## Pt$_{2}$Fe (I4/mmm)
r²SCAN results
mean Bader basin volume V$_{Bader}$ of Fe: 9.6 Å3
mean Bader basin volume V$_{Bader}$ of Pt: 16.7 Å3

## RhNb$_{2}$Ta$_{3}$ (P4/mmm)
HSE06 results
ΔE$_{f}$: -0.25 eV per atom

## La4SbTeSe2 (Imma)
r2SCAN+rVV10 results
CIELAB lightness L*: 56
a* coordinate in CIELAB color space: -6
CIE b*: -4
colour coordinate C* (CIELAB): 7

## CaLa2Zn (Immm), (001) surface, 6.1 Å film
LDA results
remark: doubtful
density of states N(E) averaged over approximately E$_{F}$ ± 0.2 eV: 1.578 states/eV per atom

## Sn$_{2}$Ru$_{3}$Sc$_{3}$Si (P-62m)
r²SCAN results
unscreened free-carrier plasma energy ħω_p: 2.81 eV
smallest principal Drude plasma energy ħω_p: 0.58 eV
energy of the lowest plasmon mode: 17.82 eV
fraction of incident sunlight absorbed by an opaque specimen: 46 %
luminous transmittance of a 10 nm thick film: 25 %
spectral extent of optical hyperbolicity: 0.31 eV

## thiospinel CuTi2S4 (Fd-3m), double counting: fixed, kelvin: 600
PBEsol+DMFT at 600 K with a fixed double counting results
magnetic-ion character at the poorer band edge in DMFT, set to 0 if gapless or if a wide band determines the gap: 0.00 %

## Cs5RbF6 (C2/m)
HSE06 results
theoretical min. direct gap: 7.35 eV
theoretical E$_{g}$ (with SOC): 7.27 eV

## Ta3NbV4Al4 (Pmm2)
BEEF-vdW results
density of states N(E) averaged over approximately E$_{F}$ ± 0.4 eV: 0.872 states/eV per atom
formation energy referenced to the Imma phases of TaVAl and NbVAl: 0.761 meV per atom

## Sr2GaNbO6 (I4/m)
HSE06 results
theoretical VBM–CBM gap: 4.96 eV
measured: band gap 3.8 eV (powder, diffuse reflectance)

## FeAl (iron monoaluminide) (P4/mmm)
r²SCAN results
ρ$_{calc}$: 5.38 g/cm³
decomposition energy ΔE$_{d}$ (compound minus competing phases): -11 meV per atom
cohesive energy per atom: 4.38 eV per atom
total density of states (TDOS) at E$_{F}$: 0.23 per eV per atom
measured: FeAl (Pm-3m): density 5.56 g/cm³

## PaTc2Ga (P4/mmm)
r²SCAN results
n(Pa 6d) per atom summed over filled states: 3.3
occupied Pa 6d band centre relative to E$_{F}$: -3.00 eV
n(Pa 5f) per atom summed over filled states: 1.8
occupied Pa 5f band centre relative to E$_{F}$: -1.41 eV
n(Tc 4d) per atom summed over filled states: 6.1
occupied Tc 4d band centre relative to E$_{F}$: -1.98 eV

## MnTe2O5 (Pbcn)
r2SCAN+U shifted to the HSE06 gap results
lowest photon energy with direct absorption coefficient α$_{dir}$ ≥ 1 μm⁻¹: 3.21 eV
theoretical absorption onset relative to the band gap: 0.20 eV
lowest photon energy with direct absorption coefficient α$_{dir}$ ≥ 10 μm⁻¹: 4.39 eV
direct contribution to the absorption coefficient at 589 nm: 0.00 per μm
ideal PCE at 0.5 μm absorber thickness (direct transitions only): 2.5 %

## CsGeBiI6 (P312)
mBEEF results
average electron effective mass: 0.80 m_0

## rutile magnesium difluoride, +1.5% shear strain between [001] and [110]
HSE06@PBE results
theoretical direct gap E$_{g}$,dir: 9.341 eV
measured: unstrained MgF2 (P42/mnm): band gap 12.0 eV

## OsCa$_{3}$LiO$_{6}$ (R-3c), at 300 K
r²SCAN results
lattice contribution to the thermal conductivity: 2.9 W/m-K
κ$_{L}$ (isotopically pure): 3.0 W/m-K
lattice contribution to the thermal conductivity with 100 nm grains: 2.4 W/m-K
lattice thermal diffusivity α$_{L}$: 1.1 mm²/s
C$_{V}$ per unit volume: 2.76 MJ/(m³ K)
heat-capacity-weighted anharmonic phonon linewidth as a percentage of frequency: 5.0

## Mg2C3 (Pnnm), -2.4% biaxial strain in the (001) plane
DSH results
theoretical direct gap E$_{g}$,dir: 4.375 eV